DFT results

Within optB88-vdW, B20 nickel monosilicide (remark: without LO-TO splitting) is found to have a maximum zone-center phonon frequency (no LO-TO splitting) of 360 cm⁻¹. In the lab, NiSi (Pnma) shows a highest zone-centre phonon of 398 cm⁻¹ (film, Raman scattering at room temperature).
Mg3STe2 (P-3m1) (+2% biaxial strain in the (10-10) plane) was studied in PBEsol (remark: without LO-TO splitting), where its maximum zone-center phonon frequency (no LO-TO splitting) equals 296 cm⁻¹.
Within PBEsol, orthorhombic CuGeZn2 (Pmm2) (remark: without LO-TO splitting) is found to have a maximum zone-center phonon frequency (no LO-TO splitting) of 214 cm⁻¹.
Within PET-OMat-S (machine-learned potential), trigonal CdMgSSe (P3m1) (at p = 2 GPa) (remark: without LO-TO splitting) is found to have a maximum zone-center phonon frequency (no LO-TO splitting) of 315 cm⁻¹.
Within r²SCAN, trigonal GaO6SSb (P312) (remark: without LO-TO splitting) is found to have a maximum zone-center phonon frequency (no LO-TO splitting) of 731 cm⁻¹.
VF2 (P42/mnm) was studied in r2SCAN+U (remark: without LO-TO splitting), where its maximum zone-center phonon frequency (no LO-TO splitting) equals 497 cm⁻¹.
Within r²SCAN, monoclinic Ca2F8SnZn (P2/m) (remark: has imaginary modes; without LO-TO splitting) is found to have a maximum zone-center phonon frequency (no LO-TO splitting) of 417 cm⁻¹.
monoclinic BiMgO5P (P21/c) was studied in r²SCAN (remark: without LO-TO splitting), where its maximum zone-center phonon frequency (no LO-TO splitting) equals 1123 cm⁻¹.